Computed values

Calculations on B5 Ta4 V1 (Cmcm, orthorhombic) with PBE yield a density of 12.57 g/cm³, an energy above competing phases of 24 meV/atom, a cohesive energy of 7.72 eV/atom and a states at Fermi level of 0.25 per eV per atom.

With r2SCAN, we obtain for Cu1 F2 La2 O3 (Cccm, orthorhombic) a density of 6.72 g/cm³ and a cohesive energy of 5.97 eV/atom.

With PBE, we obtain for NbC (Cmcm) a density of states within about 0.2 eV of the Fermi level of 0.363 states/eV per atom and a mean Fermi velocity of 5.527 10⁵ m/s.

With r2SCAN with the coupling to phonons, we obtain for RaAcPt2 (P21/m) a Sommerfeld coefficient γ in r2SCAN of 5.01 mJ/(mol K²).

With PBE, we obtain for UNSe (P4/nmm) a density of 10.70 g/cm³, an energy above competing phases of -142 meV/atom, a cohesive energy of 6.12 eV/atom and a states at Fermi level of 1.57 per eV per atom.

Calculations on KZnP (P63/mmc) with HSE06 yield a volume of 24.7 Å³/atom. Measurements on KZnP (P63/mmc) find a volume of 24.48 Å³/atom (diffraction).

With PBEsol, quasi-harmonic to first order, we obtain for L12 HfAl3 (Pm-3m) a mean linear thermal expansion from 300 to 1000 K by PBEsol of 12.6 10⁻⁶/K, a mean linear thermal expansion at 300 K by PBEsol of 11.7 10⁻⁶/K and a mean Grüneisen parameter at 300 K by PBEsol of 1.67.

With r2SCAN, we obtain for rock-salt sodium fluoride a lattice constant a of 4.571 Å, a density of 2.919 g/cm³, a mean distance to the nearest neighbour of 2.286 Å and a shortest distance between two atoms of 2.286 Å. In experiments on NaF (Fm-3m), a = 4.62 Å (298 K) and the density is 2.78 g/cm³ (villiaumite).